[a learned potential, harmonic, at constant volume, on a structure that the potential relaxed and DFT didn't] V11Rb6O28 in #1: harmonic vibrational heat capacity at T = 298 K using a machine-learning force field (MLFF) = 846 J/(mol K)
[PET-OMat, by thermodynamic integration] Be14Ni3Sc2 in #166: melting temperature from a universal interatomic potential = 1240 K, uMLIP-predicted latent heat of melting = 232 kJ/mol, ΔV_fus/V from a universal MLIP = 1.4 %
[r²SCAN, harmonic] CaCl2 in #227: upper bound over lower bound of the lowest forbidden phonon frequency range (DFT-r2SCAN, 1 if there is none) = 1.08, zero-point vibrational energy (ZPVE) from the r2SCAN meta-GGA = 30.5 meV atom⁻¹, S_vib(298 K, r2SCAN) = 105.3 J/(mol K), constant-volume heat capacity at 298 K (r2SCAN, harmonic approximation) = 70.5 J/(mol K) [observed: CaCl2 (Pnnm): heat capacity 72.59 J/(mol K); CaCl2 (hydrophilite, Pnnm): standard entropy 104.6 J/(mol K) (298.15 K)]
[PBEsol] zircon VLuO4: mean linear expansion coefficient α at 300 K = 3.859 ppm/K, macroscopic Grüneisen parameter at 300 K = 0.693, constant-pressure heat capacity (Cp) at 300 K = 112.20 J/(mol K), S at 298.15 K = 122.40 J/(mol K) [observed: linear thermal expansion coefficient 6.34 10⁻⁶/K (zircon, 298 to 1273 K, average over axes, high-temperature XRD)]
[PET-OMAD-S (machine-learned potential)] ordered Hf0.5Ti0.5B2 in #47: mean linear expansion coefficient α at 300 K = 5.223 ppm/K, macroscopic Grüneisen parameter at 300 K = 1.258, constant-pressure heat capacity (Cp) at 300 K = 47.73 J/(mol K), S at 298.15 K = 36.93 J/(mol K)
[PET-OMAD-S (machine-learned potential)] KH in Fm-3m (remark: doubtful): mean linear expansion coefficient α at 300 K = 44.99 ppm/K, macroscopic Grüneisen parameter at 300 K = 1.376, constant-pressure heat capacity (Cp) at 300 K = 39.60 J/(mol K), S at 298.15 K = 52.64 J/(mol K) [observed: linear thermal expansion coefficient 39 10⁻⁶/K (293 to 673 K), heat capacity 38 J/(mol K) (298 K)]
[PBEsol, quasi-harmonic to first order, at constant pressure, with the electrons' part, if any] RhB in #194: constant-pressure heat capacity at 300 K calculated with PBEsol = 40.2 J/(mol K)
[r²SCAN, quasi-harmonic to first order, at constant pressure, with the electrons' part, if any] D022 NbAl3 in I4/mmm: constant-pressure heat capacity Cp at 300 K computed with the r2SCAN functional = 88.0 J/(mol K)
[PBEsol] ordered MgSi0.5Ge0.5O3 in #146: ⟨ε∞⟩ = 3.398, mean linear expansion coefficient α at 300 K = 7.033 ppm/K, CTE perpendicular to c at 300 K = 6.150 ppm/K, CTE ∥ c at 300 K = 8.799 ppm/K, macroscopic Grüneisen parameter at 300 K = 1.299, constant-pressure heat capacity (Cp) at 300 K = 85.50 J/(mol K)
[a learned potential, harmonic, on a structure that the potential relaxed and DFT didn't] SnRe3As6 in #42, element: Sn: wavenumber of the lowest-lying q = 0 optical phonon computed with an ML potential (negative for an unstable mode) = 86 cm^-1, highest Γ-point phonon frequency without LO-TO splitting (machine-learning potential) = 287 cm^-1, maximum phonon frequency (machine-learning potential) = 294 cm^-1, MLIP zero-point energy E_ZPE = 35.3 meV atom⁻¹, vibrational entropy at 298 K from a machine-learning potential = 295 J/(mol K), Sn-projected average phonon frequency ⟨ω⟩ (ML potential) = 155 cm^-1
[r²SCAN+U, harmonic] NiCuF6 in #148: S_vib (298 K, r2SCAN+U) = 166.4 J/(mol K), lowest vibrational frequency among modes that double the unit cell (r2SCAN with Hubbard U, negative for an unstable mode) = 88 cm^-1, upper limit over lower limit of the lowest-frequency gap in the r2SCAN+U phonon spectrum (set to 1 without a gap) = 1, highest zone-centre mode frequency from r²SCAN+U, neglecting LO–TO splitting = 586 cm^-1, largest imaginary phonon frequency (r2SCAN+U, reported as negative, 0 if none) = 0 cm^-1, minimum Γ-point optical phonon frequency using r2SCAN with a Hubbard U correction (imaginary modes negative) = 150 cm^-1
[PET-OMAD-S (machine-learned potential)] InBSb2 in #115: lowest zone-center optical phonon frequency (negative if imaginary) = 72.65 cm^-1, mean linear expansion coefficient α at 300 K = 5.553 ppm/K, macroscopic Grüneisen parameter at 300 K = 0.691, constant-pressure heat capacity (Cp) at 300 K = 89.84 J/(mol K), S at 298.15 K = 136.36 J/(mol K)
[PBEsol+DMFT at 600 K with a fixed double counting] millerite (NiS) in #160: magnetic-ion share of the DMFT DOS at the gap edge where that share is smaller (0 if gapless or if a wide band sets the gap) = 0.0 %, electronic heat capacity coefficient by DMFT = 3.4 mJ/(mol K²) [observed: NiS (NiAs type, P63/mmc): Sommerfeld coefficient 6 mJ/(mol K²) (approximate, metallic high-temperature or high-pressure phase)]
[a learned potential, harmonic, at constant volume, on a structure that the potential relaxed and DFT didn't] KCrPO4 in Pmn21: harmonic vibrational heat capacity at T = 298 K using a machine-learning force field (MLFF) = 121.8 J/(mol K)
[PBEsol] MgNaAs in #129: mean linear expansion coefficient α at 300 K = 23.29 ppm/K, macroscopic Grüneisen parameter at 300 K = 1.440, constant-pressure heat capacity (Cp) at 300 K = 72.45 J/(mol K), S at 298.15 K = 102.54 J/(mol K)
[PBEsol] LuAg2 in I4/mmm: S at 298.15 K = 132.39 J/(mol K)
[PET-MAD, harmonic (on a structure that the potential relaxed and DFT didn't)] CuCaSb in #194, element: Ca: upper edge divided by lower edge of the lowest-frequency gap in the phonon spectrum computed with a machine-learning force field (1 without a gap) = 1, MLIP zero-point energy E_ZPE = 24.3 meV atom⁻¹, vibrational entropy at 298 K from a machine-learning potential = 117.3 J/(mol K), harmonic vibrational heat capacity at T = 298 K using a machine-learning force field (MLFF) = 72.0 J/(mol K), Ca-projected average phonon frequency ⟨ω⟩ (ML potential) = 149 cm^-1, √⟨u²⟩ per Cartesian direction for Ca at T = 298 K (machine-learned force field) = 0.105 Å
[r²SCAN, harmonic] TlRbI2 in #141, element: Tl: upper bound over lower bound of the lowest forbidden phonon frequency range (DFT-r2SCAN, 1 if there is none) = 1, zero-point vibrational energy (ZPVE) from the r2SCAN meta-GGA = 9.5 meV atom⁻¹, S_vib(298 K, r2SCAN) = 250.4 J/(mol K), constant-volume heat capacity at 298 K (r2SCAN, harmonic approximation) = 99.2 J/(mol K), r2SCAN Tl-projected mean phonon frequency ⟨ω⟩ = 35 cm^-1, 1D u_rms(Tl) at 298 K (r2SCAN) = 0.213 Å
[PBEsol, harmonic, at constant volume] LiGaGe-type ZnLiSb, element: Sb: vibrational heat capacity at 298 K from PBEsol harmonic phonon calculations = 71.1 J/(mol K)
[PET-OMAD-S (machine-learned potential)] cubic AlSb, at 6 GPa: mean linear expansion coefficient α at 300 K = -1.697 ppm/K, macroscopic Grüneisen parameter at 300 K = -0.280, constant-pressure heat capacity (Cp) at 300 K = 44.50 J/(mol K), S at 298.15 K = 65.38 J/(mol K) [observed: AlSb (F-43m) at ambient pressure: linear thermal expansion coefficient 4.2 10⁻⁶/K (300 K), Grüneisen parameter 0.6 (high-temperature value, thermal expansion), heat capacity 46.4 J/(mol K) (298 K); AlSb (zincblende, F-43m) at ambient pressure: standard entropy 63 J/(mol K) (298 K)]
[PET-OMAD-S (machine-learned potential)] InBNAs in R3m: lowest zone-center optical phonon frequency (negative if imaginary) = 106.8 cm^-1, mean linear expansion coefficient α at 300 K = 8.226 ppm/K, CTE perpendicular to c at 300 K = 5.488 ppm/K, CTE ∥ c at 300 K = 13.70 ppm/K, macroscopic Grüneisen parameter at 300 K = 1.371, constant-pressure heat capacity (Cp) at 300 K = 74.96 J/(mol K)
[r²SCAN+rVV10, harmonic] Cs3LaI4Br2 in P-4: upper bound over lower bound of the lowest forbidden phonon frequency range (DFT-r2SCAN, 1 if there is none) = 1.24, zero-point vibrational energy (ZPVE) from the r2SCAN meta-GGA = 12.3 meV atom⁻¹, S_vib(298 K, r2SCAN) = 576 J/(mol K)
[PET-OMAD, harmonic (on a structure that the potential relaxed and DFT didn't)] InMo2Ti3 in #123: upper edge divided by lower edge of the lowest-frequency gap in the phonon spectrum computed with a machine-learning force field (1 without a gap) = 1.03, MLIP zero-point energy E_ZPE = 32.4 meV atom⁻¹, vibrational entropy at 298 K from a machine-learning potential = 191.4 J/(mol K), harmonic vibrational heat capacity at T = 298 K using a machine-learning force field (MLFF) = 140.4 J/(mol K)
[PBEsol] anti-CdI2-type Ag2F: S at 298.15 K = 116.88 J/(mol K)